DFT results

monoclinic HfO2 in P21/c, Nb on Hf's site next to Y on Hf's site
functional: HSE06
remark: shallow levels aren't counted
highest stable charge state: 1 e
lowest charge at which the defect is stable: -2 e

BaSrCu in No. 6
functional: r²SCAN+rVV10
density: 3.71 g cm⁻³

LiCuNp2O2Te2 in No. 115
functional: r2SCAN
cohesive energy: 5.11 eV/atom
density: 8.70 g cm⁻³
formation energy with SOC: -2.004 eV/atom

NiVSe2 in No. 11
functional: HSE06
calculated E_gap: 0.37 eV

La3RhC4 in C2/m
functional: r2SCAN
optical absorption per unit volume of a small spherical particle in water between 400 and 700 nm: 22 μm²/μm³
optical absorption per unit volume of a small spherical particle in water between 700 and 1350 nm: 6.6 μm²/μm³

GdNi5 in No. 191
functional: r2SCAN
E_f: -0.27 eV/atom
measured: formation enthalpy = -165 kJ/mol (powder, direct synthesis calorimetry)

rhombohedral LaAlO3 in R-3c, Hf on Al's site next to N on O's site
functional: HSE06
remark: Hf_Al–N_O(+5) is lower with its parts further apart; Hf_Al–N_O(+5) may not be converged
pairing energy (Hf_Al^+1 + N_O^+4 -> (Hf_Al–N_O)^+5, positive means attraction): -0.89 eV

GdBr2F in No. 194
functional: r²SCAN+rVV10
hole effective mass in the ab plane: 3.1 m_e
hole effective mass along the c axis: 0.49 m_e

LiEu2Al(CN2)4 in C2/c
functional: r2SCAN
formation energy relative to the convex hull: 7 meV per atom
cohesive energy: 5.68 eV/atom
density: 3.73 g cm⁻³

BaSbF5 in No. 57, conduction electrons
functional: r²SCAN + SOC
peak thermoelectric power factor per relaxation time at 300 K for a thermopower magnitude of 100 μV/K or more: 8.7 ×10¹⁰ W/(m K² s)

Mn5Ru in No. 12
functional: r2SCAN
largest sphere-integrated spin magnetic moment: 3.73 μ_B

YCdInS4 in No. 74, neutral cadmium vacancy (VCd), Cd-rich
functional: r2SCAN
defect formation enthalpy ΔHf: 4.41 eV

Ti2OF5 in No. 154
functional: r²SCAN+U
magnetic moment per atom: 0.12 μB per atom

Ga5P3As2 in C2
functional: HSE06
a: 12.41 angstrom
unit-cell edge length b: 5.550 angstrom
c: 8.773 angstrom
density: 4.596 g cm⁻³
mean nearest-neighbour distance: 2.386 angstrom
angle between the a and c axes of the conventional cell: 135.0 degrees

Na2HfSi2O7 in P-1, Hf on Si's site, site 2i at 0.19 0.56 0.66
functional: r²SCAN with HSE06 band edges
charge-state transition level (+1/0) under the CBM: 5.25 eV
charge-state transition level (0/−1) referenced to the VBM: 6.26 eV
charge-state transition level (−1/−2) referenced to the VBM: 6.46 eV

Pd2Zn5 in P4/mbm
functional: r2SCAN
optical absorption per unit volume of a small spherical particle in water between 400 and 700 nm: 22 μm²/μm³
optical absorption per unit volume of a small spherical particle in water between 700 and 1350 nm: 3.8 μm²/μm³

CaZnSn in No. 194
functional: r2SCAN
free-carrier plasma energy without interband screening: 1.55 eV
minimum Drude plasma frequency over polarization directions: 0.79 eV
position of the lowest plasmon resonance: 12.69 eV
solar-weighted absorptance of an optically thick sample: 45 %
T_vis of a 10 nm film: 16 %
width of the hyperbolic frequency range: 0.15 eV

hexagonal NbSe2(0001)/monoclinic In2Ge2O7(110) interface
functional: r²SCAN+rVV10
remark: this method failed a lab check: work of separation
ideal work of separation (W_sep): 0.348 J/m²

NaCl-type manganese mononitride, T/K = 300
functional: r2SCAN
remark: metallic, and in good metals electrons carry most of the heat; the lattice part leaves out scattering by electrons, so may be too high
phonon thermal conductivity: 26 W/mK
κ_lat without phonon-isotope scattering: 26 W/mK
lattice thermal conductivity κL for 100 nm grains: 17 W/mK
lattice component of thermal diffusivity: 7.2 mm²/s
CV per unit volume: 3.66 MJ/(m³ K)
anharmonic phonon linewidth as a percentage of phonon frequency (weighted by heat capacity): 1.4

NbMoO4(111) slab in No. 65, top layer 2 O, then NbMo
functional: r²SCAN+U
direction-averaged surface stress (tensile positive): 1.0 N/m

CsCl-type ScRh
functional: HSEsol
a: 3.177 angstrom
measured: a = 3.204 Å (CsCl type)

CuAu2AsO4 in No. 1
functional: r2SCAN
E_f: -0.55 eV/atom

MoCoPt2 in No. 51
functional: r2SCAN
density: 15.79 g cm⁻³
formation energy ΔEcp relative to the most competing phases: 84 meV per atom
cohesive energy: 5.64 eV/atom
DOS at EF: 0.68 per eV per atom

FrFe(SO4)2 in No. 147
functional: r²SCAN+U shifted to the HSE06 gap
index of refraction at 589 nm for light polarized perpendicular to the c-axis: 1.73
index of refraction for c-polarized light (589 nm): 1.72